Computed values

Mg10Cd4SnTe16 (Imm2) by HSE06 → calculated bandgap energy 1.38 eV
Al4GeS4 (Pa-3) by HSE06 → calculated bandgap energy 3.55 eV
BaGe3Se4 (Pm) by r2SCAN+rVV10 → calculated bandgap energy 0.76 eV
YPd4 (Imma) by r²SCAN → calculated bandgap energy 0.00 eV
Na3SiTe3 (P21/c) by HSE06 → calculated bandgap energy 2.72 eV
tellurium(VI) oxide (R-3c), pressure: 6 GPa by r²SCAN (remark: doubtful: two programs disagree under PBEsol) → calculated bandgap energy 2.22 eV; vs expt.: TeO3 (VF3-type rhombohedral (phase I, beta-TeO3), R-3c) at ambient pressure: band gap = 3.25 eV (powder)
MnRuP4 (P2/m), cell parameters taken from MnRuAs4 by PBEsol → calculated bandgap energy 0.00 eV
Mg2HgZn2Te5 (I-4m2) by r²SCAN → calculated bandgap energy 1.42 eV
La2Lu2SiGeO (Cmcm) by HSE06 → calculated bandgap energy 0.00 eV
Zr2AtBr5 (Amm2) by r2SCAN+rVV10 → calculated bandgap energy 0.24 eV
BaIn2Te2S2 (Cccm) by HSE06 → calculated bandgap energy 2.51 eV
PtPbPO6 (P312) by HSE06 → calculated bandgap energy 0.00 eV
Y2Ir3AuSi4 (P-4m2) by r²SCAN → calculated bandgap energy 0.00 eV
GeH3BCl5NSi (P2_1/m), pressure: 2 GPa by HSE06+D3 → calculated bandgap energy 6.09 eV
HfZrS2Se2 (Cm), freestanding sheet, 2-layer stack by HSE06+D3 → calculated bandgap energy 1.44 eV
AgZnScCl6 (P-31c) by HSE06 → calculated bandgap energy 4.43 eV
K2NpSnBr8 (P2/m) by r2SCAN+U → calculated bandgap energy 0.76 eV
Ruddlesden–Popper Na2Gd2Ti3O10 by HSE06 → calculated bandgap energy 3.67 eV
U2Ni3PtSi4 (P-4m2) by r²SCAN → calculated bandgap energy 0.00 eV
C15H15Br2Cu2N3O3 (P-1) by HSE06 → calculated bandgap energy 2.29 eV
Hg2CdTe2S (Cmc21) by HSE06 → calculated bandgap energy 0.66 eV
RbMnCrF6 (P312) by r2SCAN+U → calculated bandgap energy 3.63 eV
carbon diselenide (P4_2/mnm) by LDA → calculated bandgap energy 2.42 eV
Zr3PdNiCuAl3 (P-6), biaxially strained by +0.75% in the (11-20) plane by r2SCAN+rVV10 → calculated bandgap energy 0.00 eV